compound & space group & case & method & theoretical band gap [eV] & expt. \\
\hline
NaLiTa2O4 & R3m & - & HSE06 hybrid DFT & 2.51 & - \\
Pt2Cu3 & P-3m1 & - & r2SCAN meta-GGA & 0.00 & - \\
magnesium telluride (MgTe) & Fm-3m & - & GW (G0W0 from PBE) & 1.25 & MgTe (phase not stated): band gap 3.49 eV \\
germanium carbide (GeC) & R-3m & uniaxial strain ∥ [0001]: +1.2% & HSE06@PBE & 1.04 & - \\
PbSnSb2Te2 & P3m1 & - & DFT (PBEsol) & 0.00 & - \\
MgSc2S4 & Fd-3m & +3% biaxial strain in the (001) plane & LAK & 2.20 & unstrained MgSc2S4 (Fd-3m): band gap 3.0 eV (powder, 300 K, optical) \\
TlVOF4 & P4 & - & HSE06 hybrid DFT & 3.81 & - \\
BPO3F2 & Cc & - & HSE06 hybrid DFT & 9.00 & - \\
Th2RuSi3 & Imm2 & - & r2SCAN+rVV10 & 0.00 & - \\
zinc-blende GaAs & F-43m & - & HSE06 hybrid DFT & 1.41 & band gap 1.4 eV (300 K) \\
KBaAg4 & P6/mmm & - & r2SCAN meta-GGA & 0.00 & - \\
half-Heusler ScPdSb & F-43m & at p = 1.5 GPa & GW (G0W0 from PBE) & 0.48 & ScPdSb (F-43m) at ambient pressure: band gap 0.23 eV \\
In3Ga3S2Se4 & Cm & nanosheet, 2 ML & HSE06@PBE & 1.82 & - \\
RbLuSe2 & R-3m & - & DFT (PBEsol) & 1.75 & - \\
Ba2CdP2 & Cmc21 & - & r2SCAN+rVV10 & 1.04 & - \\
LiI & Fm-3m & +2% uniaxial strain along [001] & GW (G0W0 from PBE) & 5.98 & unstrained LiI (Fm-3m): optical gap 5.94 eV (lowest exciton peak) \\
Ba2InS3Br & Amm2 & - & r2SCAN+rVV10 & 2.51 & - \\
LaCrOTe2 & Pnma & - & HSE06 hybrid DFT & 0.67 & - \\
TlTaSe2 & P63/mmc & - & DFT (PBEsol) & 0.00 & - \\
strontium orthotitanate (Sr2TiO4) & P21/c & - & r2SCANh & 5.74 & Sr2TiO4 (I4/mmm): band gap 3.52 eV (powder, 295 K, diffuse reflectance) \\
ordered Na0.5Li0.5O & P63/mmc & - & r2SCAN meta-GGA & 2.26 & - \\
Hg2Sb3Br & C2/c & - & r2SCAN+rVV10 & 0.95 & - \\
palladium (Pd) & - & - & PBE+SOC & 0.00 & band gap 0 eV (a metal, no gap) \\
CaBe2P2 & P-3m1 & - & GW (G0W0 from PBEsol) & 1.53 & - \\
copper tungsten selenide (Cu2WSe4) & I-42m & - & HSE06 hybrid DFT & 1.91 & - \\
BiAsTe2Se & R3m & - & HSE06 hybrid DFT & 0.89 & - \\
Tl7Fe2O2Cl8 & I4/mmm & - & DFT (PBEsol) & 0.00 & - \\
Rb2PbGeBr6 & Pc & - & HSE06 hybrid DFT & 3.25 & - \\
CsCuO & Cmcm & - & an optimally tuned hybrid with spin-orbit coupling & 3.31 & - \\
ThTi2O6 & C2/c & +1% uniaxial strain along [010] & HSE06 hybrid DFT & 4.91 & - \\
layered lithium niobite & - & at p = 8 GPa & HSE06@PBE & 2.49 & - \\
A15 trivanadium silicide & Pm-3n & - & DFT-LDA & 0.00 & band gap 0 eV (a metal, no gap) \\